monoclinic Se (space group P2/c, monoclinic) by r2SCAN+rVV10 → volume 28.1 Å³/atom; vs lab value: Se (P21/c): volume = 28.47 Å³/atom (173 K, diffraction)
orthorhombic BaIn₄Te₇ (space group Pmn2₁, orthorhombic) by r2SCAN+rVV10 → hole mass (along b) 0.32 m_e, hole mass (along c) 2.3 m_e, hole mass (along a) 3.0 m_e
Sr2AgAu2 (space group Immm) by r2SCAN → unscreened plasma energy of free electrons 4.51 eV, least unscreened plasma energy over polarisations 3.59 eV, lowest plasmon 7.87 eV, plasmonic quality −ε1/ε2 at 633 nm 1.0, sunlight absorbed by an opaque piece 37 %, daylight through a 10 nm film 46 %
AuGaSn (space group F-43m) by PET-OMAD-S (machine-learned potential) (remark: without LO-TO splitting) → highest zone-center phonon frequency 131 cm-1
orthorhombic CdPd₂PtO₆ (space group Cmmm, orthorhombic) by HSE06 → calculated band gap 0.44 eV
HfZrO₄ (space group Pc, monoclinic), Ga incorporated on the Hf sublattice paired with W incorporated on the Hf sublattice, ordered alloy by r2SCAN (remark: some electrons of Ga_Hf–W_Hf(-7) may be the host's own; Ga_Hf–W_Hf(-7) may not be converged; the host may rearrange around Ga_Hf–W_Hf(-7); some electrons of Ga_Hf(-3) may be the host's own; the host may rearrange around Ga_Hf(-3); some electrons of W_Hf(-4) may be the host's own; a level of Ga_Hf–W_Hf may be missing) → binding energy (positive if they attract) (Ga_Hf(-3) + W_Hf(-4) → Ga_Hf–W_Hf(-7)) -0.35 eV
rhombohedral Li₄MnU₃Se₈ (space group R3̄m, rhombohedral) by r2SCAN → sizes of spin moments (with spin-orbit coupling, Mn) 4.48 μB, sizes of spin moments (with spin-orbit coupling, U) 2.28 μB, net spin moment (with spin-orbit coupling) 2.68 μB per formula unit
monoclinic MgAl₂SiP₄ (space group Pc, monoclinic) by r2SCAN → electronic permittivity by r2SCAN 7.53
orthorhombic SrAl₂O₄ (space group Ama2, orthorhombic), conduction electrons by r2SCAN + spin-orbit coupling → Seebeck coefficient at 300 K (doping 1e+18 per cm³) -393 μV/K, Seebeck coefficient at 300 K (doping 1e+19 per cm³) -203 μV/K, Seebeck coefficient at 300 K (doping 1e+20 per cm³) -64 μV/K
tetragonal LaBi₂O₄Cl (space group P4/mmm, tetragonal) by TASK → calculated band gap 2.52 eV; vs lab value: LaBi2O4Cl (P21/c): band gap = 2.79 eV (powder, optical absorption edge)
hexagonal Sc₂WB₆ (space group P6/mmm, hexagonal) by TM → density of states within about 0.2 eV of the Fermi level 0.114 states/eV per atom
tetragonal HfTi₂Zn₃ (space group P4/mmm, tetragonal) by PBEsol+DMFT → largest lasting moment of a d shell in the paramagnet 0.185 μB, largest instantaneous moment of a d shell 1.739 μB, mass enhancement of the quasiparticles 1.198
PtGaSi, (101)-oriented slab, ~10 Å thick, indexed on the ordered crystal's axes, outermost Ga replaced by In by PBEsol → mean distance to the nearest neighbour 2.487 Å, height between the outermost atoms 9.121 Å, distance from a replaced site to the nearest atom of the rest of the film 2.729 Å
monoclinic Cr₃Te₄ (space group C2/m, monoclinic), neutral Cr-site vacancy, 2a position, fractional coordinates 0, 0, 0, chromium-rich environment by r2SCAN+rVV10 → formation energy 0.47 eV
RhZnGe (space group I4/mmm) by r2SCAN → mean interband ε2 from 800 to 2500 nm 24
rhombohedral Sr₂BiI (space group R3̄m, rhombohedral) by GW (G0W0@r2SCAN) → calculated band gap 1.93 eV